First-principles data

LAK run on KBaP in P6₃/mmc, #194 finished: net magnetic moment = 0.00 μB per atom
PET-OMat-S+D3(BJ) (machine-learned potential) run on MnBi₂Te₄ in R3̄m, #166, isolated sheet, 2-layer-thick film finished: cleavage energy = 0.41 J/m²
optB86b-vdW run on Li₂BiTa₃S₆ in C2/m, #12 finished: net magnetic moment = 0.00 μB per atom
DFT-r2SCAN run on CsK₂Ho(PO₄)₂ in P3̄m1, #164 finished: volume = 15.7 Å³ per atom [experimental value: volume 16.04 Å³/atom (293 K, diffraction)]
DFT-PBEsol run on HfNiSi in F4̄3m, #216, at a pressure of 2 GPa finished: lowest optical phonon at the zone centre (negative if imaginary) = 250.3 cm⁻¹, mean lattice thermal conductivity at 300 K = 34.63 W/(m K), mean lattice thermal conductivity at 300 K with a single isotope of each element = 35.20 W/(m K)
DFT-r2SCAN run on CaZrN₂ in R3̄m, #166 finished: electronic permittivity by r2SCAN = 8.59
r2SCAN+rVV10, for the best-conducting or the mean polarisation run on Ir3Te8 in R-3 finished: energy of the lowest plasmon for the best-conducting or the mean polarisation = 0.57 eV
DFT-PBE run on CeTi₂Si₂ in I4/mmm, #139 finished: density = 5.15 g/cm³, energy above competing phases = 44 meV/atom, cohesive energy = 5.49 eV/atom, states at Fermi level = 1.22 per eV per atom
DFT-PBEsol run on GeSi₃ in Fmm2, #42, uniaxial strain ε = +1% along [100] finished: transverse speed of sound in a polycrystal = 3.719 km/s, elastic Debye temperature = 440.5 K
DFT-r2SCAN run on CuReN₂ in P6₃/mmc, #194, non-spin-polarized finished: calculated least direct gap = 0.73 eV
r2SCAN+D4 run on (C₁₂H₈Cl)Cl in P2₁, #4 finished: density = 1.53 g/cm³, energy above competing phases = 250 meV/atom
PBEsol+DMFT at 300 K run on BeMnF4 in I41/amd, double counting: following, kelvin: 300 finished: magnetic ions' share of the states at the poorer edge of the gap by DMFT, taken as 0 if there is no gap or a wide band sets it = 0.0 %
r2SCAN+U run on chromium oxide hydroxide (CrO(OH)) in Pmn2₁, #31 finished: calculated band gap = 2.86 eV [experimental value: CrO(OH) (phase not stated): optical gap 3.0 eV (n-type inner layer of passive film on Cr, pH 8.5 buffer, photocurrent spectroscopy)]
DFT-r2SCAN run on UPt₂AlSi in P4/nmm, #129 finished: volume = 18.0 Å³ per atom
DFT-r2SCAN run on BiScO₂S in P3m1, #156 finished: formation energy = -2.10 eV per atom
DFT-PBEsol run on rutile ZnF2 in P42/mnm (remark: doubtful) finished: volume = 11.7 Å³ per atom [experimental value: volume 11.55 Å³/atom (diffraction)]
DFT-r2SCAN run on cadmium(II) chromate (CdCrO₄) in I4₁/amd, #141 finished: net magnetic moment = 0.00 μB per atom
DFT-PBEsol run on LaNi₂Ge₂ in I4/mmm, #139, uniaxial strain ε = +0.5% along [001] finished: mean transverse strain = -0.163 %
DFT-r2SCAN run on ScPt2Al in Fm-3m finished: formation energy = -1.18 eV per atom
DFT-r2SCAN run on MoSiN₂S in P3m1, #156 finished: net magnetic moment = 0.00 μB per atom
DFT-PBEsol run on Ti2CGe MAX phase in P63/mmc, +2% biaxial strain in the (0001) plane finished: strain normal to the (0001) plane = -1.258 %
PBE0 run on Ge5Si in P3m1, +1.5% biaxial strain in the (11-20) plane finished: calculated band gap = 1.37 eV
DFT-PBE run on CaCuGeH in P-6m2 finished: formation energy = -0.32 eV per atom
r2SCAN+rVV10 run on PbLuO₂F in P2₁/c, #14 finished: formation energy = -3.01 eV per atom
DFT-PBE run on ZrCu₄Sn in F4̄3m, #216 finished: volume = 15.3 Å³ per atom
DFT-PBEsol run on B2 ScRu in Pm-3m finished: density of states within about 0.2 eV of the Fermi level = 0.926 states/eV per atom, Drude plasma energy (mean over directions) = 7.547 eV, resistivity times mean free path, ρλ (mean over directions) = 6.200 10⁻¹⁶ Ω m²
DFT (LDA) run on PtGa in P2₁3, #198 finished: volume = 14.4 Å³ per atom
DFT-r2SCAN run on AgYS₂ in I4₁md, #109 finished: volume = 22.0 Å³ per atom
vdW-DF-cx run on δ-TiCu in P4/mmm, #123, uniaxial strain ε = +3.6% along [100] finished: lowest optical phonon at the zone centre (negative if imaginary) = 198.9 cm⁻¹
Boltzmann equation in r2SCAN run on LaAcO₂Te in P4/mmm, #123, temperature: 300 finished: mean lattice thermal conductivity at 300 K by the Boltzmann equation in r2SCAN = 6.34 W/(m K)
DFT-r2SCAN run on niobium diantimonide (NbSb₂) in C2/m, #12 finished: net magnetic moment = 0.00 μB per atom
DFT-r2SCAN run on Cs2LiPS4 in C2 finished: net magnetic moment = 0.00 μB per atom